{"formula": "TaSi₂ (tantalum silicide)", "sg": "Cmcm, #63", "case": "on the lattice of HfSi2", "xc": "DFT (r2SCAN)", "min. optical phonon freq. at Γ (imag. as negative) [cm^-1]": 47.80}
{"formula": "scheelite SrWO₄", "measured": "thermal conductivity 3 W/(m K) (single crystal, 298 K), thermal conductivity 3.133 W/(m K) (in the basal plane, 303.15 K, laser flash diffusivity with DSC specific heat), thermal conductivity 2.948 W/(m K) (scheelite, along c)", "xc": "DFT (r2SCAN)", "min. optical phonon freq. at Γ (imag. as negative) [cm^-1]": 74.90, "average κL at 300 K [W/(m K)]": 3.126, "phonon thermal conductivity perpendicular to the c-axis at 300 K [W/(m K)]": 3.232, "lattice thermal conductivity parallel to c (300 K) [W/(m K)]": 2.913, "isotopically pure lattice thermal conductivity κ_pure at 300 K, averaged over x, y and z [W/(m K)]": 3.139}
{"formula": "MgGeN₂", "sg": "R3̄m, #166", "xc": "PET-OMAD-S (machine-learned potential)", "min. optical phonon freq. at Γ (imag. as negative) [cm^-1]": 213.1, "average κL at 300 K [W/(m K)]": 19.63, "phonon thermal conductivity perpendicular to the c-axis at 300 K [W/(m K)]": 21.81, "lattice thermal conductivity parallel to c (300 K) [W/(m K)]": 15.27, "isotopically pure lattice thermal conductivity κ_pure at 300 K, averaged over x, y and z [W/(m K)]": 20.81}
{"formula": "CsScGeBr6", "sg": "P312", "xc": "DFT (PBEsol)", "min. optical phonon freq. at Γ (imag. as negative) [cm^-1]": 22.04, "average high-frequency dielectric constant": 3.680, "zero-frequency electronic refractive index (directional average)": 1.918, "ne − no": -0.307}
{"formula": "In₃GaAl₃Sb₇ (indium gallium aluminum antimonide)", "sg": "R3m, #160", "xc": "DFT (PBEsol)", "min. optical phonon freq. at Γ (imag. as negative) [cm^-1]": 22.30, "average κL at 300 K [W/(m K)]": 9.071, "phonon thermal conductivity perpendicular to the c-axis at 300 K [W/(m K)]": 10.58, "lattice thermal conductivity parallel to c (300 K) [W/(m K)]": 6.048, "isotopically pure lattice thermal conductivity κ_pure at 300 K, averaged over x, y and z [W/(m K)]": 9.152}
{"formula": "Pd2CuGa", "sg": "P4/mmm", "case": "+1.6% biaxial strain in the (001) plane", "xc": "PET-OMat-S (machine-learned potential)", "min. optical phonon freq. at Γ (imag. as negative) [cm^-1]": 97.40}
{"formula": "vacancy-ordered double perovskite Cs₂ZrBr₆", "sg": "Fm3̄m, #225", "xc": "rev-vdW-DF2", "min. optical phonon freq. at Γ (imag. as negative) [cm^-1]": 39.79}
{"formula": "Hf2CSn MAX phase", "sg": "P63/mmc", "case": "+6.75% shear strain between [1-100] and [0001]", "xc": "DFT (r2SCAN)", "min. optical phonon freq. at Γ (imag. as negative) [cm^-1]": 41.38}
{"formula": "BaPtAl2", "sg": "Cmcm", "xc": "PET-OMat-S (machine-learned potential)", "min. optical phonon freq. at Γ (imag. as negative) [cm^-1]": 51.77}
{"formula": "ordered In₀.₂₅Al₀.₇₅Sb", "sg": "I4̄2m, #121", "case": "+1% biaxial strain in the (100) plane", "xc": "DFT (r2SCAN)", "min. optical phonon freq. at Γ (imag. as negative) [cm^-1]": 60.81, "average high-frequency dielectric constant": 11.22, "zero-frequency electronic refractive index (directional average)": 3.349}
{"formula": "BaCuSn₂ intermetallic", "sg": "R3̄m, #166", "xc": "GAM", "min. optical phonon freq. at Γ (imag. as negative) [cm^-1]": 53.24}
{"formula": "Y₂NBi", "sg": "P4/nmm, #129", "xc": "PET-MAD-S 1.6 (machine-learned potential)", "min. optical phonon freq. at Γ (imag. as negative) [cm^-1]": 50.57}
{"formula": "AgBTe₂", "sg": "C2/m, #12", "xc": "DFT (r2SCAN)", "min. optical phonon freq. at Γ (imag. as negative) [cm^-1]": 51.35}
{"formula": "MgHg2Zn2Se5", "sg": "Imm2", "xc": "PET-OMAD-S (machine-learned potential)", "min. optical phonon freq. at Γ (imag. as negative) [cm^-1]": 13.79}
{"formula": "TaB", "sg": "Cmcm", "case": "+3% shear strain between [100] and [010]", "xc": "DFT (r2SCAN)", "min. optical phonon freq. at Γ (imag. as negative) [cm^-1]": 169.0}
{"formula": "Cu₂AlBSe₄", "sg": "I4̄, #82", "case": "-1.5% uniaxial strain along [001]", "xc": "DFT (PBEsol)", "min. optical phonon freq. at Γ (imag. as negative) [cm^-1]": 63.59}